Calculations on Zn2Rh4Sr3 in #12 with DFT (r2SCAN) yield a cell length a of 10.98 Å, a cell parameter along the b axis of 4.343 Å, a lattice parameter c of 8.528 Å, a ρ of 6.687 g/cm^3, a ⟨dNN⟩ of 2.718 Å and a ∠(a, c) of the conventional cell of 100.5 °.
Calculations on CoF2 in #136 with DFT (r2SCAN) yield a volume per atom of 11.6 A^3/atom. In experiments on CoF2 (P42/mnm), the volume is 11.69 Å³/atom (diffraction).
Calculations on Sr4HfGe3O12 in P-1 with DFT (PBEsol) yield a ρ of 6.693 g/cm^3, a ⟨dNN⟩ of 2.037 Å, a cell length a of 5.466 Å, a cell parameter along the b axis of 5.467 Å, a lattice parameter c of 7.794 Å and an average of the 8 shortest interatomic distances from the Sr site of 2.674 Å.
With DFT (r2SCAN), we obtain for Ag6Pt7 in #166 an average Bader volume of Pt of 17.4 Å3 and an average Bader volume of Ag of 16.7 Å3.
With r2SCANh, we obtain for CsCl-type NH4Cl in #215 a cell length a of 3.831 Å.
With r2SCAN+rVV10, we obtain for Sc3SeI4Cl3 in #156 a computed band gap of 1.98 eV.
With r2SCAN+rVV10, we obtain for AgK2GeBr6 in #14 a Bader partial charge averaged over K sites of 0.86 e, a Bader partial charge averaged over Ag sites of 0.57 e, a Bader partial charge averaged over Ge sites of 1.13 e and a Bader partial charge averaged over Br sites of -0.57 e.
With DFT (r2SCAN), we obtain for ZnRhGe in #129 a number of electrons in occupied 4d states per Rh atom of 8.5, a normalized first moment of the occupied Rh 4d projected density of states about EF of -2.75 eV, a number of electrons in occupied 3d states per Zn atom of 10, a normalized first moment of the occupied Zn 3d projected density of states about EF of -7.40 eV, a number of electrons in occupied 4s states per Ge atom of 1.5 and a normalized first moment of the occupied Ge 4s projected density of states about EF of -8.71 eV.
With DFT (r2SCAN), we obtain for SnMnBa in #129 a magnetic moment per atom of 0.00 μ_B/atom.
Calculations on Sc8IrAg2 in C2/m with DFT (r2SCAN) yield a bulk resistivity times mean free path along the axis where the product is largest of 62.9 ×10⁻¹⁶ Ω m² and a transport spin polarization of 44 %.
With r2SCAN+rVV10, we obtain for K2SiTe5 in #140 a ΔEf of -0.60 eV atom⁻¹.
Calculations on anticotunnite Mg2Si with DFT (r2SCAN) yield a Mg-projected ⟨ωph⟩ of 202 cm^-1 and a Si-projected ⟨ωph⟩ of 228 cm^-1.
Calculations on Cu5Pt in #123 with DFT (r2SCAN) yield a volume per atom of 12.2 A^3/atom.
Calculations on Nb2RhO7 in #14 with r2SCAN+rVV10 yield a volume per atom of 11.3 A^3/atom.
Calculations on C10H6O6 in #15 (P = 3 GPa) with rVV10 yield a volume per atom of 8.7 A^3/atom. When C10H6O6 (C2/c) at ambient pressure is measured, the volume is 10.47 Å³/atom (296 K, diffraction).
Calculations on electrons in the conduction band of BaLiPO4 in #159 with r2SCAN + SOC yield a Seebeck coefficient at 600 K and a carrier concentration of 1e+18 cm⁻³ of -513 μV/K, a Seebeck coefficient at 600 K and a carrier concentration of 1e+19 cm⁻³ of -317 μV/K and a Seebeck coefficient at 600 K and a carrier concentration of 1e+20 cm⁻³ of -139 μV/K.